| Element | Ionization potential (eV) |
|---|---|
| Te | 9.01 |
| Mo | 7.09 |